DFT results

Ba4F16GeZn3 (space group #1)
functional: r2SCAN
rigidity modulus: 18 GPa
modulus of elasticity in tension: 49 GPa

AlLiP2S6 (space group #15)
functional: r2SCAN+rVV10
rigidity modulus: 18.1 GPa
modulus of elasticity in tension: 44.1 GPa
negative ratio of transverse to axial strain: 0.22
mass per unit volume: 2.34 g/cm³
bulk modulus −V(∂P/∂V): 20.9 GPa
AU: 3.9

RbVF3 (space group Pm-3m)
functional: r2SCAN+U
rigidity modulus: 41.1 GPa
modulus of elasticity in tension: 104 GPa
negative ratio of transverse to axial strain: 0.27
mass per unit volume: 4.37 g/cm³
bulk modulus −V(∂P/∂V): 75.1 GPa
AU: 0.63

V4Zn5 (space group #139)
functional: r2SCAN
rigidity modulus: 59.2 GPa
modulus of elasticity in tension: 151 GPa
negative ratio of transverse to axial strain: 0.28
mass per unit volume: 7.13 g/cm³
bulk modulus −V(∂P/∂V): 113 GPa
AU: 0.98

CMgN3Y (space group #160)
functional: r2SCAN
rigidity modulus: 30 GPa
modulus of elasticity in tension: 84 GPa

Pt4Rh4Ti (space group #8)
functional: r2SCAN
rigidity modulus: 123 GPa
modulus of elasticity in tension: 320 GPa
negative ratio of transverse to axial strain: 0.30
mass per unit volume: 15.8 g/cm³
bulk modulus −V(∂P/∂V): 265 GPa
AU: 0.39

Nb2Ru3Sn2 (space group #160)
functional: r2SCAN
rigidity modulus: 91.3 GPa
modulus of elasticity in tension: 238 GPa
negative ratio of transverse to axial strain: 0.31
mass per unit volume: 9.84 g/cm³
bulk modulus −V(∂P/∂V): 204 GPa
AU: 0.02

IrSSb (space group #14)
functional: r2SCAN
rigidity modulus: 88.1 GPa
modulus of elasticity in tension: 220 GPa
negative ratio of transverse to axial strain: 0.25
mass per unit volume: 9.93 g/cm³
bulk modulus −V(∂P/∂V): 147 GPa
AU: 0.40
experiment: IrSSb (tolovkite, P213): density = 10.5 g/cm³

Y8Ge3Se4S (space group R-3m)
functional: r2SCAN
rigidity modulus: 51.6 GPa
modulus of elasticity in tension: 126 GPa
negative ratio of transverse to axial strain: 0.22
mass per unit volume: 5.42 g/cm³
bulk modulus −V(∂P/∂V): 75.8 GPa
AU: 0.51

Mg14MnO16Zn (space group #47)
functional: r2SCAN+U
rigidity modulus: 124 GPa
modulus of elasticity in tension: 298 GPa
negative ratio of transverse to axial strain: 0.20
mass per unit volume: 3.93 g/cm³
bulk modulus −V(∂P/∂V): 168 GPa
AU: 0.18

Heusler Fe2GeTi
functional: r2SCAN
rigidity modulus: 149 GPa
modulus of elasticity in tension: 368 GPa

Ba3Nb4O12 (space group #229)
functional: r2SCAN
rigidity modulus: 115 GPa
modulus of elasticity in tension: 287 GPa

LaNi6Y2 (space group #191)
functional: r2SCAN
rigidity modulus: 35.6 GPa
modulus of elasticity in tension: 95.9 GPa
negative ratio of transverse to axial strain: 0.35
mass per unit volume: 6.96 g/cm³
bulk modulus −V(∂P/∂V): 101 GPa
AU: 0.13

BNi6Si2 (space group #189)
functional: PBEsol
rigidity modulus: 85 GPa
modulus of elasticity in tension: 228 GPa

LiO2Pr (space group #14)
functional: r2SCAN
rigidity modulus: 60.8 GPa
modulus of elasticity in tension: 155 GPa
negative ratio of transverse to axial strain: 0.27
mass per unit volume: 5.87 g/cm³
bulk modulus −V(∂P/∂V): 108 GPa
AU: 0.61

LiSc4Pt3 (space group I4/mmm)
functional: r2SCAN
rigidity modulus: 47 GPa
modulus of elasticity in tension: 123 GPa

Br2CHf2 (space group #164)
functional: r2SCAN+D4
rigidity modulus: 29 GPa
modulus of elasticity in tension: 74 GPa

PS3Se2Y6 (space group #12)
functional: r2SCAN
rigidity modulus: 50.0 GPa
modulus of elasticity in tension: 127 GPa
negative ratio of transverse to axial strain: 0.26
mass per unit volume: 5.07 g/cm³
bulk modulus −V(∂P/∂V): 89.6 GPa
AU: 1.4

MnPdZn2 (space group #139)
functional: r2SCAN
rigidity modulus: 52.0 GPa
modulus of elasticity in tension: 137 GPa
negative ratio of transverse to axial strain: 0.32
mass per unit volume: 8.54 g/cm³
bulk modulus −V(∂P/∂V): 125 GPa
AU: 1.7

ZrTi2V (space group P4/mmm)
functional: r2SCAN
rigidity modulus: 48.7 GPa
modulus of elasticity in tension: 127 GPa
negative ratio of transverse to axial strain: 0.30
mass per unit volume: 5.41 g/cm³
bulk modulus −V(∂P/∂V): 106 GPa
AU: 0.21

Co2CuLa3O9 (space group #165)
functional: r2SCAN+U
rigidity modulus: 67.4 GPa
modulus of elasticity in tension: 179 GPa
negative ratio of transverse to axial strain: 0.33
mass per unit volume: 7.12 g/cm³
bulk modulus −V(∂P/∂V): 171 GPa
AU: 0.37

Ba2Sn (space group #225)
functional: r2SCAN
rigidity modulus: 11 GPa
modulus of elasticity in tension: 27 GPa

AlLa3Si2 (space group #62)
functional: r2SCAN
rigidity modulus: 34.7 GPa
modulus of elasticity in tension: 85.0 GPa
negative ratio of transverse to axial strain: 0.22
mass per unit volume: 5.10 g/cm³
bulk modulus −V(∂P/∂V): 49.1 GPa
AU: 0.40

Mg2Pd9Au (space group P4/mmm)
functional: r2SCAN
rigidity modulus: 46.3 GPa
modulus of elasticity in tension: 126 GPa
negative ratio of transverse to axial strain: 0.36
mass per unit volume: 10.9 g/cm³
bulk modulus −V(∂P/∂V): 155 GPa
AU: 1.4

DyMnO3 (space group P63cm)
functional: r2SCAN+U
rigidity modulus: 77.7 GPa
modulus of elasticity in tension: 202 GPa
negative ratio of transverse to axial strain: 0.30
mass per unit volume: 7.10 g/cm³
bulk modulus −V(∂P/∂V): 166 GPa
AU: 0.39
experiment: DyMnO3 (orthorhombic perovskite, Pnma): bulk modulus = 170 GPa (300 K, synchrotron powder XRD in diamond anvil cell)

MgPt8 (space group #139)
functional: r2SCAN
rigidity modulus: 88.1 GPa
modulus of elasticity in tension: 236 GPa
negative ratio of transverse to axial strain: 0.34
mass per unit volume: 19.2 g/cm³
bulk modulus −V(∂P/∂V): 243 GPa
AU: 0.32

NdFe3(BO3)4 (space group R32)
functional: r2SCAN+U
rigidity modulus: 56.1 GPa
modulus of elasticity in tension: 152 GPa
negative ratio of transverse to axial strain: 0.36
mass per unit volume: 4.45 g/cm³
bulk modulus −V(∂P/∂V): 169 GPa
AU: 1.6

HfInTi2 (space group #123)
functional: r2SCAN
rigidity modulus: 58.0 GPa
modulus of elasticity in tension: 146 GPa
negative ratio of transverse to axial strain: 0.26
mass per unit volume: 8.32 g/cm³
bulk modulus −V(∂P/∂V): 102 GPa
AU: 1.1

CaC2O4 (space group C2/m)
functional: r2SCAN
rigidity modulus: 14.1 GPa
modulus of elasticity in tension: 38.6 GPa
negative ratio of transverse to axial strain: 0.37
mass per unit volume: 1.94 g/cm³
bulk modulus −V(∂P/∂V): 45.9 GPa
AU: 16

Se5Si2Sr2 (space group #14)
functional: r2SCAN+rVV10
rigidity modulus: 22.2 GPa
modulus of elasticity in tension: 55.7 GPa
negative ratio of transverse to axial strain: 0.25
mass per unit volume: 4.49 g/cm³
bulk modulus −V(∂P/∂V): 37.2 GPa
AU: 0.35

Ni3Si (space group #59)
functional: r2SCAN
rigidity modulus: 44.0 GPa
modulus of elasticity in tension: 125 GPa
negative ratio of transverse to axial strain: 0.41
mass per unit volume: 8.13 g/cm³
bulk modulus −V(∂P/∂V): 240 GPa
AU: 22
experiment: Ni3Si (Pm-3m): Young's modulus = 139.3 GPa; Ni3Si (cubic, Pm-3m): density = 7.87 g/cm³ (calculated from X-ray lattice constants)

Ba2MgSe3 (space group Pnma)
functional: r2SCAN+rVV10
rigidity modulus: 23.6 GPa
modulus of elasticity in tension: 59.6 GPa
negative ratio of transverse to axial strain: 0.26
mass per unit volume: 4.85 g/cm³
bulk modulus −V(∂P/∂V): 41.3 GPa
AU: 0.15